Simulation summary

Within r2SCAN, Pt3FeMn (space group C2/c) is found to have a sizes of spin moments (with spin-orbit coupling, Mn) of 3.92 μB and a sizes of spin moments (with spin-orbit coupling, Fe) of 3.42 μB.
Within PBEsol+DMFT at 600 K, AlMnB3O7 (space group Cmme) (double counting: following, bands: pbesol, kelvin: 600) is found to have a magnetic ions' share of the states at the poorer edge of the gap by DMFT, taken as 0 if there is no gap or a wide band sets it of 29 %.
HfPo (space group P63/mmc) was studied in PET-MAD-S 1.6 (machine-learned potential), where its lowest optical phonon at the zone centre (negative if imaginary) equals 73.65 cm⁻¹.
Within r2SCAN, Sc3Ge2S (space group Immm) is found to have an electron phonon coupling lambda of 0.33, a three lowest branches share of lambda of 32 %, a superconducting temperature of 0.00 K, a superconducting temperature anisotropic of 0.00 K, a Sommerfeld coefficient with phonon enhancement of 7.5 mJ/(K² mol of formula units) and a states of both spins at Fermi level of 0.40 per eV per atom.
Na2ZnSiTe4 (space group I-4) was studied in HSE06, where its theoretical band gap equals 2.4 eV.
The 119Sn Mössbauer spectrum of Sn3InIr4Ca2 (space group P-4m2) was studied in r2SCAN, where its mean isomer shift against CaSnO3 or SnO2 equals 1.52 mm/s.
Within r2SCAN, SnAlNb6 (space group Pm-3) (remark: metallic, and in good metals electrons carry most of the heat) is found to have a longitudinal sound speed of 5.29 km/s and a minimum lattice thermal conductivity of 0.81 W/(m K).
Within r2SCAN, a random alloy of Y0.25Sc0.75Ni4As2 (space group P42/mnm) is found to have a mean nearest neighbour distances (Y–Ni) of 3.14 Å, a mean nearest neighbour distances (Y–As) of 2.90 Å, a mean nearest neighbour distances (Sc–Ni) of 3.13 Å and a mean nearest neighbour distances (Sc–As) of 2.84 Å.
Within r2SCAN, Rh12Ni3Cr (space group P4/mmm) is found to have a field gradient Vzz (Cr) of -0.38 ×10²¹ V/m², a field gradient's asymmetry (Cr) of 0.00, a quadrupole coupling size (Cr) of 1.37 MHz and a highest NQR line (Cr) of 0.686 MHz.
VLaB4 (space group P6/mmm) was studied in r2SCAN, where its unscreened plasma energy of free electrons equals 3.99 eV, its least unscreened plasma energy over polarisations equals 2.62 eV, its lowest plasmon equals 21.85 eV, its plasmonic quality −ε1/ε2 at 633 nm equals 0.03, its sunlight absorbed by an opaque piece equals 41 % and its daylight through a 10 nm film equals 17 %.
Within r²SCAN+rVV10 shifted to the HSE06 gap, KBi(C2O4)2·5H2O (space group Fdd2) is found to have a refractive index at 589 nm (along a) of 1.65, a refractive index at 589 nm (along b) of 1.69 and a refractive index at 589 nm (along c) of 1.66.
Zn2MgCl6 (space group C2/m) was studied in HSE06, where its theoretical smallest direct gap equals 6.079 eV.
Within DD-r²SCANH with spin-orbit coupling, monoclinic HfO2 (space group P21/c) (on the r2SCAN structure) is found to have a theoretical least direct gap of 6.61 eV. In the lab, it shows a smallest direct gap of 5.61 eV (monoclinic, powder, 300 K, diffuse reflectance).
Within r²SCAN+rVV10, C12H11BrO4S (space group P-1) is found to have a quadrupole coupling size (Br) of 545 MHz and a highest NQR line (Br) of 273 MHz.
Within r2SCAN, Ir4Mg (space group I4/m) is found to have a bulk modulus of 267 GPa.
Zn3La2Ge6 (space group Cmcm) was studied in r²SCAN, harmonic, where its top of the phonon spectrum by r2SCAN equals 246 cm⁻¹, its lowest phonon among the waves that double the cell (negative if imaginary) by r2SCAN equals 36 cm⁻¹, its ratio of the lowest phonon gap's upper edge to its lower (1 if there is no gap) by r2SCAN equals 1.07, its root-mean-square displacement of Ge along one axis at 0 K by r2SCAN equals 0.0423 Å, its mean frequency of Ge's vibrations by r2SCAN equals 156 cm⁻¹ and its mean force constant of Ge by r2SCAN equals 119 N/m.